Computed values

* PrRh2Sn4 [Pnma, #62]: r2SCAN meta-GGA Pr 5d electron count per atom (filled states) 2.5, Pr 5d-band center vs. EF (occupied states) -2.85 eV, Rh 4d electron count per atom (filled states) 8.5, Rh 4d-band center vs. EF (occupied states) -2.72 eV, Sn 5s electron count per atom (filled states) 1.4, Sn 5s-band center vs. EF (occupied states) -7.80 eV
* Sr2ZrTcO6 [P4/mmm]: r2SCAN meta-GGA energy above hull (E_hull) 41 meV per atom, cohesive energy (E_coh) 6.23 eV per atom, mass density 5.72 g/cc
* CaCuZnSi2 [I-4m2, #119]: r2SCAN meta-GGA unscreened Drude plasma energy 4.96 eV, unscreened plasma energy (minimum over polarisation directions) 4.45 eV, lowest plasmon energy ħω_pl 15.31 eV, solar energy absorption of an opaque layer 50 %, visible transmittance T_vis at a film thickness of 10 nm 31 %, spectral width of the hyperbolic regime 0.00 eV
* BaInO3 [Pm-3m, #221]: r2SCAN meta-GGA (remark: has imaginary modes; without LO-TO splitting) highest Γ-point phonon frequency 595 1/cm
* P6_3/mmc TaS2 (0001)/P-62m Pd2Si (0001) junction: r2SCAN+rVV10 interface separation energy 1.59 J/m^2, shortest interfacial contact distance 2.26 angstrom, Φ(film) − Φ(substrate) 1.39 eV
* MgPt2Sn2 [Pmmn, #59]: r2SCAN meta-GGA calculated band gap Eg 0.00 eV
* CaAl [Cmcm, #63], fixed SrAl cell: MS1 (remark: doubtful: it relaxed to a cell whose proportions differ from the given one's by over 8%) electronic DOS in a window of about ±0.2 eV centered on the Fermi energy 0.543 states/eV per atom, ⟨vF⟩ 5.681 10⁵ m/s
* I4/mmm KrF2 (112) deposited on Pm-3m CsCl (100): r2SCAN+rVV10 with HSE06 band edges VBM of the film relative to the substrate -2.31 eV, CBM of the film relative to the substrate -4.26 eV
* Cu3TiTe3Se [R3m, #160]: r2SCAN+rVV10 density of states at the Fermi level with spin-orbit coupling 0.86 per eV per atom
* Y3NiAg2 [P4/mmm, #123]: MACE-MPA-0 (machine-learned potential) B0 67 GPa
* Pt2AuGa4 [C2/m]: r2SCAN meta-GGA reflectance at 450 nm 47 %, reflectance at 550 nm 51 %, reflectance at 633 nm 59 %, reflectance at 650 nm 61 %
* Sr2Ti13O22 [C2]: r2SCAN+U me* along b 4.5 m_e, effective mass mn* for electrons 2° away from the a axis 8.4 m_e, conduction-band effective mass at 2° from the normal to the (001) plane 26 m_e
* Ba2LaTaO6 [C2/m, #12], O-site F, Wyckoff 4i, x = 0.27, y = 0, z = 0.2, growth conditions giving the defect its lowest formation energy: r2SCAN with HSE06 band edges (remark: further charges may be stable) defect formation energy at mid-gap -0.83 eV
* InP, La migration by the interstitial mechanism, zinc-blende, charge +3: HSE06 hybrid DFT activation energy for 3D migration 0.98 eV
* Na3Mg2BiO6 [C2/m, #12]: HISS+SOC calculated band gap Eg 4.75 eV
* CeNiGa6 [P4/mmm]: r2SCAN meta-GGA strain at ultimate tensile strength (UTS) 16 %, ideal tensile strength along the c axis 8.88 GPa
* BaTb2S4 [Pnma]: r2SCAN+rVV10 ratio of bulk modulus to shear modulus 1.86, longitudinal acoustic velocity 4.55 km s⁻¹, sound velocity vT (shear mode) 2.54 km s⁻¹, mean acoustic wave velocity 2.83 km s⁻¹, Debye temperature (ΘD) 286 K, minimal lattice thermal conductivity (k_min) 0.62 W/mK
* C16H14CuIN2S3 [P-1, #2], H vacancy, 2i site at (0.18, 0.92, 0.2): r2SCAN+rVV10 with HSE06 band edges (remark: further charges may be stable) number of unpaired electrons (q = 0) 1, number of unpaired electrons (q = -1) 0.00
* GeNb2Mo2S8 [P2_1/c, #14]: r2SCAN+rVV10 volume per atom 19.1 Å³ per atom
* Mg3Te2Se [Cc, #9]: an optimally tuned hybrid (PBE-based) tuned short-range Fock exchange fraction α 44.3 %, Wannier function spread (tuning orbital) 2.79 Å²
* SrBi2O(BO3)2 [P6_3/m, #176]: r2SCAN meta-GGA r2SCAN Eg w/o SOC 3.28 eV
* TiTaPd4 [P4/mmm, #123]: r2SCAN meta-GGA Ti 3d electron count per atom (filled states) 2.7, Ti 3d-band center vs. EF (occupied states) -2.08 eV, Ta 5d electron count per atom (filled states) 3.7, Ta 5d-band center vs. EF (occupied states) -3.17 eV, Pd 4d electron count per atom (filled states) 9.2, Pd 4d-band center vs. EF (occupied states) -3.48 eV
* Sb2Te2Se [R3m, #160]: r2SCAN shifted to the HSE06 gap + SOC refractive index perpendicular to the c axis at 589 nm 4.70, refractive index along the c axis at 589 nm 6.76
* vulcanite CuTe: r2SCANh enthalpy of formation -0.11 eV per atom [lab value: formation enthalpy = -23.5 kJ/mol (at 298 K, from the electromotive force of cells)]